Computed values

Calculations on triclinic W$_{3}$AlO$_{8}$ in P$\bar{1}$, No. 2 with harmonic phonons in HSE06 (with PBEsol+U's Born charges) yield a vibrational entropy at 298 K (HSE06) of 192 J/(mol K), a heat capacity at 298 K in the harmonic approximation (HSE06) of 214 J/(mol K), an upper-to-lower edge frequency ratio of the lowest phonon band gap (HSE06, 1 if no gap) of 1.06, a HSE06 highest zone-center phonon frequency without the non-analytical correction of 851 cm-1, a HSE06 imaginary soft-mode frequency (most negative value, 0 if none) of 0 cm-1 and a lowest zone-center optical phonon frequency (HSE06, imaginary shown as negative) of 92 cm-1.

With HSE06, harmonic, we obtain for triclinic Cr$_{6}$O$_{11}$ in P$\bar{1}$, No. 2 a vibrational entropy at 298 K (HSE06) of 228 J/(mol K), an upper-to-lower edge frequency ratio of the lowest phonon band gap (HSE06, 1 if no gap) of 1, a HSE06 highest zone-center phonon frequency without the non-analytical correction of 764 cm-1, a HSE06 imaginary soft-mode frequency (most negative value, 0 if none) of 0 cm-1, a lowest zone-center optical phonon frequency (HSE06, imaginary shown as negative) of 116 cm-1 and a HSE06 mean phonon frequency ⟨ω⟩ of 432 cm-1.

Calculations on monoclinic CrGaO$_{3}$ in C2/c, No. 15 with harmonic phonons in HSE06 (as a correction to r2SCAN's, with PBEsol+U's Born charges) yield a vibrational entropy at 298 K (HSE06) of 76.0 J/(mol K), a heat capacity at 298 K in the harmonic approximation (HSE06) of 88.0 J/(mol K), an upper-to-lower edge frequency ratio of the lowest phonon band gap (HSE06, 1 if no gap) of 1, a HSE06 highest zone-center phonon frequency without the non-analytical correction of 771 cm-1, a HSE06 imaginary soft-mode frequency (most negative value, 0 if none) of 0 cm-1 and a lowest zone-center optical phonon frequency (HSE06, imaginary shown as negative) of 119 cm-1.

With harmonic phonons in HSE06 (as a correction to r2SCAN's), we obtain for cubic ZrCa$_{6}$O$_{8}$ in Fm$\bar{3}$m, No. 225 a vibrational entropy at 298 K (HSE06) of 296 J/(mol K), a heat capacity at 298 K in the harmonic approximation (HSE06) of 308 J/(mol K), an upper-to-lower edge frequency ratio of the lowest phonon band gap (HSE06, 1 if no gap) of 1.03, a HSE06 highest zone-center phonon frequency without the non-analytical correction of 619 cm-1, a HSE06 imaginary soft-mode frequency (most negative value, 0 if none) of 0 cm-1 and a lowest zone-center optical phonon frequency (HSE06, imaginary shown as negative) of 118 cm-1.

With harmonic phonons in HSE06 (as a correction to r2SCAN's), we obtain for rhombohedral SrGeB$_{2}$O$_{6}$ in R$\bar{3}$, No. 148 a vibrational entropy at 298 K (HSE06) of 147 J/(mol K), a heat capacity at 298 K in the harmonic approximation (HSE06) of 154 J/(mol K), an upper-to-lower edge frequency ratio of the lowest phonon band gap (HSE06, 1 if no gap) of 1.08, a HSE06 highest zone-center phonon frequency without the non-analytical correction of 1264 cm-1, a HSE06 imaginary soft-mode frequency (most negative value, 0 if none) of 0 cm-1 and a lowest zone-center optical phonon frequency (HSE06, imaginary shown as negative) of 128 cm-1.

With harmonic phonons in HSE06 (as a correction to r2SCAN's), we obtain for rhombohedral Sr$_{6}$CaZrB$_{6}$O$_{18}$ in R$\bar{3}$, No. 148 a vibrational entropy at 298 K (HSE06) of 640 J/(mol K), a heat capacity at 298 K in the harmonic approximation (HSE06) of 547 J/(mol K), an upper-to-lower edge frequency ratio of the lowest phonon band gap (HSE06, 1 if no gap) of 1.03, a HSE06 highest zone-center phonon frequency without the non-analytical correction of 1383 cm-1, a HSE06 imaginary soft-mode frequency (most negative value, 0 if none) of 0 cm-1 and a lowest zone-center optical phonon frequency (HSE06, imaginary shown as negative) of 60 cm-1.

With harmonic phonons in HSE06 (with PBEsol+U's Born charges), we obtain for VSiO(PO4)2 in P4/ncc a vibrational entropy at 298 K (HSE06) of 198 J/(mol K), a heat capacity at 298 K in the harmonic approximation (HSE06) of 199 J/(mol K), an upper-to-lower edge frequency ratio of the lowest phonon band gap (HSE06, 1 if no gap) of 1.02, a HSE06 highest zone-center phonon frequency without the non-analytical correction of 1344 cm-1, a HSE06 imaginary soft-mode frequency (most negative value, 0 if none) of 0 cm-1 and a lowest zone-center optical phonon frequency (HSE06, imaginary shown as negative) of 55 cm-1.

With harmonic phonons in HSE06 (as a correction to r2SCAN's), we obtain for cubic ScY$_{3}$O$_{6}$ in Ia$\bar{3}$, No. 206 a vibrational entropy at 298 K (HSE06) of 187 J/(mol K), a heat capacity at 298 K in the harmonic approximation (HSE06) of 198 J/(mol K), an upper-to-lower edge frequency ratio of the lowest phonon band gap (HSE06, 1 if no gap) of 1.06, a HSE06 highest zone-center phonon frequency without the non-analytical correction of 608 cm-1, a HSE06 imaginary soft-mode frequency (most negative value, 0 if none) of 0 cm-1 and a lowest zone-center optical phonon frequency (HSE06, imaginary shown as negative) of 127 cm-1.

With harmonic phonons in HSE06 (as a correction to r2SCAN's), we obtain for wurtzite-stannite CdLi$_{2}$GeS$_{4}$ a vibrational entropy at 298 K (HSE06) of 218.4 J/(mol K), a heat capacity at 298 K in the harmonic approximation (HSE06) of 174.4 J/(mol K), an upper-to-lower edge frequency ratio of the lowest phonon band gap (HSE06, 1 if no gap) of 1.04, a HSE06 highest zone-center phonon frequency without the non-analytical correction of 418 cm-1, a HSE06 imaginary soft-mode frequency (most negative value, 0 if none) of 0 cm-1 and a lowest zone-center optical phonon frequency (HSE06, imaginary shown as negative) of 51 cm-1.

Calculations on dolomite-type CaSnB$_{2}$O$_{6}$ with harmonic phonons in HSE06 (as a correction to r2SCAN's) yield a vibrational entropy at 298 K (HSE06) of 147 J/(mol K), a heat capacity at 298 K in the harmonic approximation (HSE06) of 156 J/(mol K), an upper-to-lower edge frequency ratio of the lowest phonon band gap (HSE06, 1 if no gap) of 1.16, a HSE06 highest zone-center phonon frequency without the non-analytical correction of 1261 cm-1, a HSE06 imaginary soft-mode frequency (most negative value, 0 if none) of 0 cm-1 and a lowest zone-center optical phonon frequency (HSE06, imaginary shown as negative) of 174 cm-1.

With harmonic phonons in HSE06 (as a correction to r2SCAN's, with PBEsol+U's Born charges), we obtain for orthorhombic CrFeMgO$_{4}$ in Imma, No. 74 a vibrational entropy at 298 K (HSE06) of 104.3 J/(mol K), a heat capacity at 298 K in the harmonic approximation (HSE06) of 127.4 J/(mol K), an upper-to-lower edge frequency ratio of the lowest phonon band gap (HSE06, 1 if no gap) of 1.03, a HSE06 highest zone-center phonon frequency without the non-analytical correction of 681 cm-1, a HSE06 imaginary soft-mode frequency (most negative value, 0 if none) of 0 cm-1 and a lowest zone-center optical phonon frequency (HSE06, imaginary shown as negative) of 153 cm-1.

With harmonic phonons in HSE06 (as a correction to r2SCAN's), we obtain for rhombohedral PtMgO$_{3}$ in R3c, No. 161 a vibrational entropy at 298 K (HSE06) of 75.0 J/(mol K), a heat capacity at 298 K in the harmonic approximation (HSE06) of 88.0 J/(mol K), an upper-to-lower edge frequency ratio of the lowest phonon band gap (HSE06, 1 if no gap) of 1.1, a HSE06 highest zone-center phonon frequency without the non-analytical correction of 690 cm-1, a HSE06 imaginary soft-mode frequency (most negative value, 0 if none) of 0 cm-1 and a lowest zone-center optical phonon frequency (HSE06, imaginary shown as negative) of 206 cm-1.

With harmonic phonons in HSE06 (as a correction to r2SCAN's), we obtain for chalcopyrite CdGeP$_{2}$ a vibrational entropy at 298 K (HSE06) of 117.6 J/(mol K), a heat capacity at 298 K in the harmonic approximation (HSE06) of 88.4 J/(mol K), an upper-to-lower edge frequency ratio of the lowest phonon band gap (HSE06, 1 if no gap) of 1.18, a HSE06 highest zone-center phonon frequency without the non-analytical correction of 394 cm-1, a HSE06 imaginary soft-mode frequency (most negative value, 0 if none) of 0 cm-1 and a lowest zone-center optical phonon frequency (HSE06, imaginary shown as negative) of 67 cm-1. As measured, it has a standard entropy of 135.6 J/(mol K).

Calculations on antifluorite Li$_{2}$Te with harmonic phonons in HSE06 (as a correction to r2SCAN's) yield a vibrational entropy at 298 K (HSE06) of 89.4 J/(mol K), a heat capacity at 298 K in the harmonic approximation (HSE06) of 67.5 J/(mol K), an upper-to-lower edge frequency ratio of the lowest phonon band gap (HSE06, 1 if no gap) of 2.1, a HSE06 highest zone-center phonon frequency without the non-analytical correction of 301 cm-1, a HSE06 imaginary soft-mode frequency (most negative value, 0 if none) of 0 cm-1 and a lowest zone-center optical phonon frequency (HSE06, imaginary shown as negative) of 252 cm-1.

Calculations on MoO2 in Pnma with harmonic phonons in HSE06 (as a correction to r2SCAN's) yield a vibrational entropy at 298 K (HSE06) of 42.3 J/(mol K), a heat capacity at 298 K in the harmonic approximation (HSE06) of 51.9 J/(mol K), an upper-to-lower edge frequency ratio of the lowest phonon band gap (HSE06, 1 if no gap) of 1.05, a HSE06 highest zone-center phonon frequency without the non-analytical correction of 839 cm-1, a HSE06 imaginary soft-mode frequency (most negative value, 0 if none) of 0 cm-1 and a lowest zone-center optical phonon frequency (HSE06, imaginary shown as negative) of 136 cm-1. As measured, MoO2 (P21/c) has a standard entropy of 46.3 J/(mol K) (298 K) and a heat capacity of 55.98 J/(mol K) (298 K). As measured, MoO2 (monoclinic, P21/c) has a highest zone-centre phonon of 740 cm⁻¹ (film, Raman spectroscopy).

With harmonic phonons in HSE06 (as a correction to r2SCAN's), we obtain for moganite (SiO$_{2}$) a vibrational entropy at 298 K (HSE06) of 42.6 J/(mol K), a heat capacity at 298 K in the harmonic approximation (HSE06) of 44.1 J/(mol K), an upper-to-lower edge frequency ratio of the lowest phonon band gap (HSE06, 1 if no gap) of 1.3, a HSE06 highest zone-center phonon frequency without the non-analytical correction of 1212 cm-1, a HSE06 imaginary soft-mode frequency (most negative value, 0 if none) of 0 cm-1 and a lowest zone-center optical phonon frequency (HSE06, imaginary shown as negative) of 50 cm-1. In the lab, SiO2 (c II, P3121) shows a standard entropy of 41.46 J/(mol K) (298.15 K, crystalline form stable below 848 K). In the lab, SiO2 (low quartz (α), P3121) shows a heat capacity of 44.39 J/(mol K) (298 K). In the lab, SiO2 (rutile (stishovite), P42/mnm) shows a highest zone-centre phonon of 967 cm⁻¹ (Raman scattering).

Calculations on Li5YS4 in Immm with harmonic phonons in HSE06 (as a correction to r2SCAN's) yield a vibrational entropy at 298 K (HSE06) of 236 J/(mol K), a heat capacity at 298 K in the harmonic approximation (HSE06) of 217 J/(mol K), an upper-to-lower edge frequency ratio of the lowest phonon band gap (HSE06, 1 if no gap) of 1, a HSE06 highest zone-center phonon frequency without the non-analytical correction of 424 cm-1, a HSE06 imaginary soft-mode frequency (most negative value, 0 if none) of 0 cm-1 and a lowest zone-center optical phonon frequency (HSE06, imaginary shown as negative) of 120 cm-1.

Calculations on chalcopyrite GaCuTe$_{2}$ with harmonic phonons in HSE06 (as a correction to r2SCAN's) yield a vibrational entropy at 298 K (HSE06) of 161.2 J/(mol K), a heat capacity at 298 K in the harmonic approximation (HSE06) of 96.0 J/(mol K), an upper-to-lower edge frequency ratio of the lowest phonon band gap (HSE06, 1 if no gap) of 1.17, a HSE06 highest zone-center phonon frequency without the non-analytical correction of 209 cm-1, a HSE06 imaginary soft-mode frequency (most negative value, 0 if none) of 0 cm-1 and a lowest zone-center optical phonon frequency (HSE06, imaginary shown as negative) of 58 cm-1.

Calculations on triclinic TiMnCa$_{4}$O$_{8}$ in P$\bar{1}$, No. 2 with harmonic phonons in HSE06 (as a correction to r2SCAN's, with PBEsol+U's Born charges) yield a vibrational entropy at 298 K (HSE06) of 276 J/(mol K), a heat capacity at 298 K in the harmonic approximation (HSE06) of 274 J/(mol K), an upper-to-lower edge frequency ratio of the lowest phonon band gap (HSE06, 1 if no gap) of 1.04, a HSE06 highest zone-center phonon frequency without the non-analytical correction of 855 cm-1, a HSE06 imaginary soft-mode frequency (most negative value, 0 if none) of 0 cm-1 and a lowest zone-center optical phonon frequency (HSE06, imaginary shown as negative) of 105 cm-1.

Calculations on α-NbBiO$_{4}$ with harmonic phonons in HSE06 (as a correction to r2SCAN's) yield a vibrational entropy at 298 K (HSE06) of 135.0 J/(mol K), a heat capacity at 298 K in the harmonic approximation (HSE06) of 117.0 J/(mol K), an upper-to-lower edge frequency ratio of the lowest phonon band gap (HSE06, 1 if no gap) of 1, a HSE06 highest zone-center phonon frequency without the non-analytical correction of 908 cm-1, a HSE06 imaginary soft-mode frequency (most negative value, 0 if none) of 0 cm-1 and a lowest zone-center optical phonon frequency (HSE06, imaginary shown as negative) of 32 cm-1. When NbBiO4 (Pnna) is measured, the highest zone-centre phonon is 894 cm⁻¹ (powder, Raman scattering at room temperature). When NbBiO4 (phase not stated) is measured, the standard entropy is 147.9 J/(mol K) (298.15 K, low-temperature heat capacity) and the heat capacity is 121.3 J/(mol K) (298.15 K).

Calculations on orthorhombic MgLi$_{2}$GeO$_{4}$ in Pmn2$_{1}$, No. 31 with harmonic phonons in HSE06 (as a correction to r2SCAN's) yield a vibrational entropy at 298 K (HSE06) of 117.6 J/(mol K), a heat capacity at 298 K in the harmonic approximation (HSE06) of 140.0 J/(mol K), an upper-to-lower edge frequency ratio of the lowest phonon band gap (HSE06, 1 if no gap) of 1.14, a HSE06 highest zone-center phonon frequency without the non-analytical correction of 782 cm-1, a HSE06 imaginary soft-mode frequency (most negative value, 0 if none) of 0 cm-1 and a lowest zone-center optical phonon frequency (HSE06, imaginary shown as negative) of 127 cm-1.

With harmonic phonons in HSE06 (as a correction to r2SCAN's), we obtain for monoclinic Al$_{2}$Si$_{2}$O$_{7}$ in C2/c, No. 15 a vibrational entropy at 298 K (HSE06) of 132 J/(mol K), a heat capacity at 298 K in the harmonic approximation (HSE06) of 165 J/(mol K), an upper-to-lower edge frequency ratio of the lowest phonon band gap (HSE06, 1 if no gap) of 1.05, a HSE06 highest zone-center phonon frequency without the non-analytical correction of 1135 cm-1, a HSE06 imaginary soft-mode frequency (most negative value, 0 if none) of 0 cm-1 and a lowest zone-center optical phonon frequency (HSE06, imaginary shown as negative) of 131 cm-1. When Al2Si2O7 (phase not stated) is measured, the standard entropy is 32.612 cal/(mol K) (298 K).

Calculations on Ca2V2O7 in P-1 with harmonic phonons in HSE06 (as a correction to r2SCAN's) yield a vibrational entropy at 298 K (HSE06) of 213 J/(mol K), a heat capacity at 298 K in the harmonic approximation (HSE06) of 202 J/(mol K), an upper-to-lower edge frequency ratio of the lowest phonon band gap (HSE06, 1 if no gap) of 1.15, a HSE06 highest zone-center phonon frequency without the non-analytical correction of 973 cm-1, a HSE06 imaginary soft-mode frequency (most negative value, 0 if none) of 0 cm-1 and a lowest zone-center optical phonon frequency (HSE06, imaginary shown as negative) of 70 cm-1. When it is measured, the standard entropy is 220.5 J/(mol K) (298 K) and the heat capacity is 50.08 cal/(mol K) (298 K).

With harmonic phonons in HSE06 (as a correction to r2SCAN's), we obtain for monoclinic Pt$_{3}$MgO$_{6}$ in C2/m, No. 12 a vibrational entropy at 298 K (HSE06) of 173 J/(mol K), a heat capacity at 298 K in the harmonic approximation (HSE06) of 179 J/(mol K), an upper-to-lower edge frequency ratio of the lowest phonon band gap (HSE06, 1 if no gap) of 1.04, a HSE06 highest zone-center phonon frequency without the non-analytical correction of 662 cm-1, a HSE06 imaginary soft-mode frequency (most negative value, 0 if none) of 0 cm-1 and a lowest zone-center optical phonon frequency (HSE06, imaginary shown as negative) of 109 cm-1.